Co5 Ni1 in Cmmm, #65; r²SCAN; NN Co–Co separation 2.47 Å; NN Co–Ni separation 2.47 Å
F5 Na4 Tl1 in C2/m, #12; r2SCAN + spin-orbit coupling; band gap E_g including spin-orbit coupling (r2SCAN) 3.25 eV
B1 Ni1 in P6_3/mmc, #194; r²SCAN; phonon-induced electrical resistivity parallel to the basal plane at 300 K 15.61 μΩ-cm; c-axis electron-phonon resistivity at 300 K 17.48 μΩ-cm; electron-phonon mass enhancement parameter λ 0.515; electron mean free path at 300 K 4.825 nm; vs measured: B1 Ni1 (Cmcm): resistivity 50 μΩ cm (295 K), resistivity 50 μΩ cm (298 K)
Ag2CdSiS4 in Pmn21; r2SCAN-L; average ¹¹³Cd isotropic shielding 3322 ppm; intersite ¹¹³Cd chemical shielding spread 0 ppm
Mo1 S6 Sn1 Zr1 in Cm, #8; r2SCAN+D3(BJ); formation energy per atom -0.98 eV atom⁻¹
Bi1 Fe1 O4 in I4_1md, #109; r2SCAN+U; m_net per magnetic atom (spins free to rotate) 0.00 μ_B
RbIn(CO3)2 in R-3; r²SCAN; E_hull 0.0 meV/atom; energy of cohesion 5.28 eV atom⁻¹; density 3.77 g cm⁻³
Cu1 La2 Sn1 in P2_1/m, #11; r²SCAN; net magnetization 0.24 Bohr magnetons per atom
Ca1 Pd4 Sn2 Y1 in P-6m2, #187; r²SCAN; bulk modulus 90 GPa
AuCu3-type YTl3 in Pm-3m, #221; r²SCAN; G 17.1 GPa; Young's modulus E 46.5 GPa; Poisson's ratio 0.36; density 11 g cm⁻³; bulk modulus 54.5 GPa; universal anisotropic index 0.28
α-quartz GeO2, arsenic-on-germanium substitution (AsGe); HSE; (+1/-1) charge transition level above the VBM 4.29 eV; (+1/-1) charge transition level below the CBM 1.31 eV
As1 C1 Hf3 in Cmcm, #63; r²SCAN; formation energy per atom -1.03 eV atom⁻¹